Calculated properties

Hg2Cd3Se4Te (Imm2) by DFT-PBEsol → volume 29.7 Å³/atom
MnPtHfO6 (P4_2nm) by r2SCAN+U → volume 10.9 Å³/atom
SnxTi1−xO2 (x = 0.738) (P4_2/mnm), random-alloy phase by DFT-r2SCAN → volume 11.7 Å³/atom
Ca2Ir2Si (C2/c) by DFT-r2SCAN → volume 20.2 Å³/atom [measured: volume = 20.21 Å³/atom (diffraction)]
Cs2Y2ZrS6 (C2/m) by r2SCAN+rVV10 → volume 29.6 Å³/atom
ScNb2Co9 (R-3m) by DFT-r2SCAN → volume 12.9 Å³/atom
Ca3Pt2Zn9 (Immm) by DFT-r2SCAN → volume 17.9 Å³/atom
elemental silicon (Ia-3) by B1WC → volume 17.9 Å³/atom [measured: volume = 18.26 Å³/atom (diffraction)]
K2Pb2O3 (I2_13) by DFT-r2SCAN → volume 21.6 Å³/atom [measured: volume = 21.31 Å³/atom (diffraction)]
ZnGaSn2 (R3m) by DFT-r2SCAN → volume 23.5 Å³/atom
VNi5 (Cmmm) by PET-OMat-S (machine-learned potential) → volume 11.0 Å³/atom
La10Ga3Sb3 (P-62m) by DFT-r2SCAN → volume 32.8 Å³/atom
RbOCN (Ima2) by DFT-r2SCAN → volume 18.2 Å³/atom
Sr2CoTaO6 (Fm-3m) by DFT-r2SCAN → volume 11.7 Å³/atom
Yb3Ge5 (P-62m) by DFT-r2SCAN → volume 21.4 Å³/atom
Mg2Cd4TeSSe4 (C2/m) by DFT (LDA) → volume 21.8 Å³/atom
Sn3S2Se2Te2 (P3m1) by r2SCAN+rVV10 → volume 27.2 Å³/atom
cinnabar-type mercury monoxide, [0001] axis strained uniaxially by +2.4% by MACE-MPA-0+D3(BJ) (machine-learned potential) → volume 17.0 Å³/atom [measured: unstrained HgO (Imm2): volume = 16.13 Å³/atom (diffraction)]
Sr3Ga2As4 (C2/c) by HISS → volume 26.9 Å³/atom
Rb2K2OI2 (I4/mmm) by r2SCAN+rVV10 → volume 35.9 Å³/atom
gallium orthoniobate (F-43m) by DFT-HSE06 → volume 24.8 Å³/atom [measured: GaNbO4 (C2): volume = 12.59 Å³/atom (diffraction)]
FeNi2Rh5 (I4/mmm) by DFT-r2SCAN → volume 12.9 Å³/atom
Mn2Ge (P6_3/mmc), (0001) biaxial strain, ε = +1% by DFT-r2SCAN → volume 14.0 Å³/atom
LiPtBr4 (P2_1/c) by r2SCAN+rVV10 → volume 24.9 Å³/atom
LuZrTi2P2 (I4mm), (001) biaxial strain, ε = +1.5% by r2SCAN+D3(BJ) → volume 17.1 Å³/atom
B1 cadmium monoxide by DFT-r2SCAN → volume 13.0 Å³/atom [measured: volume = 12.94 Å³/atom (diffraction)]
Ti9H2 (R3m), spin-restricted by DFT-r2SCAN → volume 14.6 Å³/atom
K5AuBr4 (C2/m) by DFT-PBEsol → volume 35.4 Å³/atom
Ca2Cu5Al2 (P4/mmm) by PET-OMAD-S (machine-learned potential) → volume 16.9 Å³/atom
NbCuSn (Pnma) by DFT-r2SCAN → volume 17.1 Å³/atom
ZrNiC (P-62m) by DFT-r2SCAN → volume 11.4 Å³/atom
copper aluminum dioxide (I-42d) by DFT-r2SCAN → volume 10.9 Å³/atom [measured: CuAlO2 (R-3m): volume = 10.04 Å³/atom (diffraction)]